Simulation summary

[r²SCAN+rVV10 shifted to the HSE06 gap] Na3YBi2Se6 [C2/m]: calculated absorption onset relative to the band gap = 0.49 eV, photon energy hν at the 10 per micron onset of direct absorption = 2.97 eV, direct absorption coefficient at 589 nm = 0.00 per μm, ideal solar cell efficiency for a 0.5 μm thick absorber with direct absorption only = 5.8 %
[DFT-r2SCAN] La5Ga2Te [I4/mcm]: density of states at the Fermi level = 0.89 per eV per atom
[DFT-r2SCAN] strontium orthostannate (Sr2SnO4) [P42/ncm]: 1D u_rms(Sr) at 298 K = 0.085 Å, 1D u_rms(Sn) at 298 K = 0.058 Å, 1D u_rms(O) at 298 K = 0.101 Å
[r²SCAN with HSE06 band edges] Ca2HfZrO6 [P21/c], V on Hf's site: (+/0) CTL above the VBM = 2.76 eV, (+/0) CTL below the CBM = 3.09 eV, (0/-) CTL above the VBM = 3.42 eV, (0/-) CTL below the CBM = 2.43 eV, (-/2-) CTL above the VBM = 4.58 eV, (-/2-) CTL below the CBM = 1.28 eV
[BLYP] yellow-phase cesium lead iodide: calculated minimum direct energy gap = 2.55 eV
[DFT-HSE06] SnGe2SiO8 [P2/m], neutral O vacancy (next to 2 Ge and 1 Sn), 48-atom cell: calculated largest gap near EF = 3.697 eV, calculated energy gap between occupied and unoccupied states = 3.697 eV
[DFT-r2SCAN] rock-salt zirconium nitride [Fm-3m]: λe-ph = 0.84, partial λ of the lowest three phonon branches relative to λ_tot = 68 %, SC transition temperature (Tc) = 14 K, anisotropic superconducting transition temperature = 14 K, Tc (McMillan) = 15 K, Allen–Dynes Tc = 15 K; vs measured: electron–phonon coupling constant 0.6266 (by McMillan's formula), superconducting temperature 10.4 K (cubic)
[DFT-r2SCAN] Cu8Ga [I4/mmm], +1% uniaxial strain along [001]: average DOS within approximately ±0.2 eV of the Fermi level = 0.308 states/eV per atom, elastic strain energy = 0.232 meV per atom, uniaxial stress σ (positive in tension) = 0.679 GPa
[r²SCAN+U] NaCo(SO4)F·2H2O [P21/m] (remark: without LO-TO splitting): highest optical phonon frequency at Γ = 3598 cm-1
[HSE06+D3] ScGa15S16 [P3m1]: calculated electronic band gap = 2.0 eV
[DFT-r2SCAN] V5Te4 [C2/m]: stiffness matrix element C44 = 37.2 GPa, stiffness matrix element C55 = 23.6 GPa, stiffness matrix element C66 = 40.4 GPa, stiffness matrix element C15 = -0.2 GPa, stiffness matrix element C25 = 3.4 GPa, stiffness matrix element C35 = 13.0 GPa
[DFT-r2SCAN] NiScIO6 [P-31c]: maximum spin moment within an atomic sphere = 1.70 μB, avg. spin splitting (VBM − 1 eV to VBM) = 0.018 eV, average spin splitting in the lowest 1 eV of unoccupied states = 0.021 eV, stabilization energy of the best altermagnetic state over the best competing magnetic state = 2.9 meV per magnetic atom
[DFT-r2SCAN] V2GeN [P63/mmc]: shear modulus of elasticity = 84 GPa, Young modulus = 215 GPa
[DFT-HSE06] zinc metasilicate ilmenite: calculated largest gap near EF = 5.930 eV, calculated energy gap between occupied and unoccupied states = 5.930 eV
[r²SCAN and r²SCAN+rVV10] In2Te2Se [I41md]: largest linear electro-optic coefficient = 2.60 pm/V, maximum n³r = 35.4 pm/V, largest n³r divided by the dielectric constant along the field = 4.46 pm/V
[r²SCAN+rVV10] ordered BaSe0.2S0.8 [Immm] (remark: without LO-TO splitting): highest optical phonon frequency at Γ = 231 cm-1
[r²SCAN+rVV10] Ca2LaN [P4/nmm]: wavelength of the dip in R(λ) = 440 nm, reflectivity at the dip = 16 %
[r²SCAN+rVV10] amorphous Ta46Ti38Ge16 oxide (remark: a learned potential made the glass): mass per unit volume = 5.756 g/cm3, Young modulus = 91.755 GPa, average cation coordination number = 5.397, average bond length d_avg = 1.923 Å, energy of formation from the elements = -2.910 eV/atom
[r²SCAN+U] MgNi2O3(O2) [Cmcm] (remark: has imaginary modes; may be too low, without LO-TO splitting): phonon cutoff frequency = 1136 cm-1
[DFT-r2SCAN] La2Ag3Sn2 [C2/m]: stiffness matrix element C46 = -8.5 GPa
[HSE06 + SOC] HgZn3S4 [Pmn21], holes: Seebeck coefficient (1e+18 cm⁻³ doping, 900 K) = 710 μV K⁻¹, Seebeck coefficient (1e+19 cm⁻³ doping, 900 K) = 512 μV K⁻¹, Seebeck coefficient (1e+20 cm⁻³ doping, 900 K) = 318 μV K⁻¹, Seebeck coefficient (1e+21 cm⁻³ doping, 900 K) = 147 μV K⁻¹
[DFT-r2SCAN] Mg2Sn2As3P [C2]: crystal density = 4.17 g/cm3, energy above the lowest-energy combination of other phases = 2 meV per atom, cohesion energy = 3.16 eV/atom
[r²SCAN+rVV10] In3IBr2 [I4/mmm]: principal component of the electric field gradient at the iodine site = 0.75 ×10²¹ V/m², asymmetry parameter of the electric field gradient at I = 0.00, size of the I NMR quadrupolar coupling CQ = 12.5 MHz, highest-frequency I NQR line = 3.76 MHz, principal component of the electric field gradient at the bromine site = -0.094 ×10²¹ V/m², asymmetry parameter of the electric field gradient at Br = 0.00
[HSE06 + SOC] ZnAlSbTe [R3m]: thermopower of the undoped material at 900 K assuming DOS-proportional scattering = -377 μV K⁻¹
[r²SCAN+rVV10] La2GaSb [Cmcm]: interband part of Im ε(ω) at a photon energy of 0.5 eV = 14, interband part of Im ε(ω) at a photon energy of 0.75 eV = 12, interband part of Im ε(ω) at a photon energy of 1 eV = 14, interband part of Im ε(ω) at a photon energy of 1.25 eV = 14, interband part of Im ε(ω) at a photon energy of 1.5 eV = 12, interband part of Im ε(ω) at a photon energy of 2 eV = 15
[DFT-r2SCAN] Mg8Ni2Pt [C2/m]: DOS(EF) (with SOC) = 0.38 per eV per atom, cohesion energy calculated with SO coupling = 2.76 eV/atom
[DFT-r2SCAN] HfZr2Ge2 [P4/mbm]: shear modulus of elasticity = 89 GPa, Young modulus = 218 GPa
[DFT-r2SCAN] Ti2Pt3Ni3 [Pmmm]: unit-cell parameter a = 3.712 Å, b = 3.795 Å, c-axis lattice parameter = 7.553 Å
[r²SCAN+rVV10] C10H10Br2O2 [Cc]: stiffness matrix element C46 = -2.5 GPa
[DFT-HSE06] alpha-Al2O3 [R-3c], N on O's site next to a vacancy of Al (remark: N_O–v_Al(+1) can rearrange into a lower defect; N_O–v_Al can rearrange into a lower defect): total spin moment for q = +1 = 1 μB
[DFT-r2SCAN] CuAu-ordered Ga0.5Al0.5N [P-4m2]: stiffness matrix element C11 = 407 GPa, stiffness matrix element C12 = 50.1 GPa, stiffness matrix element C13 = 158 GPa, stiffness matrix element C33 = 293 GPa, stiffness matrix element C44 = 175 GPa, stiffness matrix element C66 = 70.7 GPa
[r²SCAN+rVV10] UHSBr [R3m]: layer thickness between outermost atomic planes = 3.59 Å, single-layer strain on separation from the parent crystal = 0.0 %, interlayer spacing in the crystal = 6.65 Å, shortest interlayer contact = 3.78 Å